Computed values

Calculations on La6RuAg5 (Cmmm) with r2SCAN yield a volume of 26.7 Å³ per atom.

Calculations on mobile electrons in rock-salt yttrium bismuthide (Fm-3m) with HSE06 + spin-orbit coupling yield a Seebeck coefficient at 600 K (doping 1e+18 per cm³) of -13 μV/K, a Seebeck coefficient at 600 K (doping 1e+19 per cm³) of -13 μV/K, a Seebeck coefficient at 600 K (doping 1e+20 per cm³) of -13 μV/K and a Seebeck coefficient at 600 K (doping 1e+21 per cm³) of -16 μV/K.

With r2SCAN + spin-orbit coupling, we obtain for HgPdCl6 (P-31c) a valence spin splitting of 0.00 meV, a valence spin splitting coefficient α of 0.00 eV Å, a conduction spin splitting of 0.00 meV and a conduction spin splitting coefficient α of 0.00 eV Å.

Calculations on MgSn2O3 (Pnma) with r2SCAN yield a nearest neighbours (Mg–O) of 1.99 Å and a nearest neighbours (Sn–O) of 2.09 Å.

Calculations on hole-type charge carriers in CsNdO2 (P63/mmc) with HSE06 yield a Seebeck coefficient at 900 K (doping 1e+18 per cm³) of 910 μV/K, a Seebeck coefficient at 900 K (doping 1e+19 per cm³) of 712 μV/K, a Seebeck coefficient at 900 K (doping 1e+20 per cm³) of 514 μV/K and a Seebeck coefficient at 900 K (doping 1e+21 per cm³) of 318 μV/K.

Calculations on Zr in place of Ti at the interface of C54-TiSi2(311) on Si(111) (1.3×10¹⁴ per cm²) with r2SCAN (remark: an idealized interface; this method failed its lab check) yield an electron barrier of 0.29 eV and a hole barrier of 0.49 eV.

Calculations on TaVS (P21/c) with r2SCAN yield a quadrupole coupling size (V) of 3.31 MHz, a highest NQR line (V) of 0.702 MHz, a field gradient Vzz (S) of -2.60 ×10²¹ V/m², a field gradient's asymmetry (S) of 0.77, a quadrupole coupling size (S) of 4.37 MHz and a highest NQR line (S) of 2.39 MHz.

Calculations on LaPtPb2 (P4/nmm) with SevenNet-0 (machine-learned potential) (remark: doubtful: it relaxed to a cell whose proportions differ from the given one's by over 8%) yield a bulk modulus of 64 GPa.

With r2SCAN, we obtain for Mn3Fe3Ga2 (Pmmm) a log moment slope with log volume of 0.71 and a hydrostatic bulk modulus of 121 GPa.

Calculations on CrF4 (chromium tetrafluoride) (C2/c) with r2SCAN+U+rVV10 yield a mean phonon frequency (Cr) of 370 cm-1 and a mean phonon frequency (F) of 339 cm-1.

Calculations on a tellurium atom occupying a bromine lattice site (5-fold site) in Rb2HfClBr5 (I4mm) (1 in 20) with HSE06 yield a net spin moment of the cell of 1 μB and a largest spin moment on one atom of 0.548 μB.

With r2SCAN + spin-orbit coupling, we obtain for hole-type charge carriers in C3H11AlOSi (C2/c) (remark: The holes are so heavy that they may hop rather than move in bands, which the calculation assumes) a Seebeck coefficient at 600 K (doping 1e+18 per cm³) of 762 μV/K, a Seebeck coefficient at 600 K (doping 1e+19 per cm³) of 563 μV/K, a Seebeck coefficient at 600 K (doping 1e+20 per cm³) of 364 μV/K and a Seebeck coefficient at 600 K (doping 1e+21 per cm³) of 162 μV/K.

Calculations on Ca2Pt4AgGa3 (P-4m2) with r2SCAN yield an elastic constant (C11) of 139 GPa, an elastic constant (C12) of 97.1 GPa, an elastic constant (C13) of 102 GPa, an elastic constant (C33) of 179 GPa, an elastic constant (C44) of 26.1 GPa and an elastic constant (C66) of 50.1 GPa.

Calculations on SrPdAuGa2 (P4/nmm) with r2SCAN yield a reflectance (450 nm) of 69 %, a reflectance (550 nm) of 74 %, a reflectance (633 nm) of 73 % and a reflectance (650 nm) of 72 %.

Calculations on RbTlSnTe2 (C2/m) with r2SCAN+rVV10 yield a field gradient Vzz (Sn) of -18.5 ×10²¹ V/m² and a field gradient's asymmetry (Sn) of 0.15.

Calculations on C12H32N2O20P4Sn6 (P-1) with r2SCAN+rVV10 yield a volume of 10.2 Å³ per atom. In the lab, it shows a volume of 10.49 Å³/atom (110 K, diffraction).

Calculations on a (011)-oriented B31 rhodium germanide surface with r2SCAN yield a surface energy of 1.34 J/m².

With r2SCAN+rVV10 shifted to the HSE06 gap, we obtain for Cs2NdSmSe4 (P2/m) a refractive index at 589 nm (perpendicular to the ab plane) of 2.37, a refractive index at 589 nm (along b) of 2.50 and a refractive index at 589 nm (along a) of 2.50.

Calculations on Sr2ScRhO6 (Fm-3m) with r2SCAN yield a net moment of 0.20 μB per atom.

With r2SCAN, we obtain for BaLaMg4Pt2 (Amm2) a unscreened plasma energy of free electrons of 3.14 eV, a least unscreened plasma energy over polarisations of 2.35 eV, a lowest plasmon of 9.91 eV, a plasmonic quality −ε1/ε2 at 633 nm of 0.24, a sunlight absorbed by an opaque piece of 41 % and a daylight through a 10 nm film of 30 %.

Calculations on Ti5TaAl2C4 (P3m1) with PBEsol yield a resistivity at 300 K of 36.5 μΩ cm.

With r2SCAN, we obtain for Zr8Pd3Zn (P4/mmm) an interband ε2 (0.5 eV) of 56, an interband ε2 (0.75 eV) of 40, an interband ε2 (1 eV) of 40, an interband ε2 (1.25 eV) of 31, an interband ε2 (1.5 eV) of 32 and an interband ε2 (2 eV) of 27.

With r2SCAN+rVV10, we obtain for La6P5F (C2/m) a resistivity times mean free path along worst axis of 31.4 ×10⁻¹⁶ Ω m².

With r2SCAN, we obtain for Mo5Ge3 (I4/mcm) a plasma frequency of 3.11 eV, a rms Fermi velocity of 3.21 ×10⁵ m/s, a resistivity times mean free path of 17.3 ×10⁻¹⁶ Ω m², a lowest plasma frequency of 2.98 eV, a highest plasma frequency of 3.34 eV and a resistivity times mean free path along best axis of 14.7 ×10⁻¹⁶ Ω m².

With r2SCAN+rVV10, we obtain for BaAg6Cl12 (R-3) an electrons per atom (filled shells, Ag 4d) of 9.6, a band centre from the Fermi level (filled shells, Ag 4d) of -3.07 eV, an electrons per atom (filled shells, Ba 5p) of 6.0, a band centre from the Fermi level (filled shells, Ba 5p) of -12.33 eV, an electrons per atom (filled shells, Cl 3p) of 5.5 and a band centre from the Fermi level (filled shells, Cl 3p) of -2.90 eV.

With PBEsol, we obtain for CoNi5O8 (F-43m) (remark: doubtful) a lattice constant a of 8.038 Å, a density of 6.143 g/cm³, a mean distance to the nearest neighbour of 1.886 Å, a shortest distance from Ni to its first shell of neighbours of 1.875 Å and a longest distance from Ni to its first shell of neighbours of 1.945 Å.

Calculations on a (102)-oriented Be2SnSiP4 surface (I-4) with r2SCAN yield a surface energy of 1.11 J/m².

Calculations on Mg3ZrO5 (C2/m) with r2SCAN+rVV10 yield a theoretical least direct gap of 3.34 eV.

With r2SCAN, we obtain for Ca2Cu3Al2 (C2/m) a reflectance (450 nm) of 49 %, a reflectance (550 nm) of 55 %, a reflectance (633 nm) of 62 % and a reflectance (650 nm) of 63 %.

With PET-MAD-S 1.6 (machine-learned potential), we obtain for CaAuAs (P-6m2) (+4.5% uniaxial strain along [1-100]) an energy relative to the unstrained cell of 10.71 meV/atom and a uniaxial stress, positive in tension of 3.197 GPa.

With r2SCAN with HSE06 band edges, we obtain for a magnesium atom occupying an indium lattice site in Sr2InTaO6 (I4/m) (remark: further charges may be stable; The perfect crystal gains by a distortion that a defect or a carrier set off in another calculation, so it is probably unstable at 0 K, and these numbers are for the undistorted form) a zero phonon line (electron capture at charge 0) of 4.88 eV, a relaxation energy (electron capture at charge 0) of 1.25 eV, a mean phonon energy (electron capture at charge 0) of 50 meV, a lower bound on the Huang Rhys factor (electron capture at charge 0) of 25.0, a classical barrier to nonradiative capture (electron capture at charge 0) of 2.63 eV and an emission peak if radiative (electron capture at charge 0) of 3.63 eV.

Calculations on CdS(110) [F-43m] on a Ge(110) [Fd-3m] substrate with r2SCAN+rVV10 with dielectric-dependent hybrid r2SCAN band edges (remark: this method missed its lab check) yield a conduction offset (film less substrate) of -0.17 eV. Experimentally, the interface of Ge with CdS has a conduction band offset of 0 eV (in size, amorphous Ge on cleaved CdS, photoemission).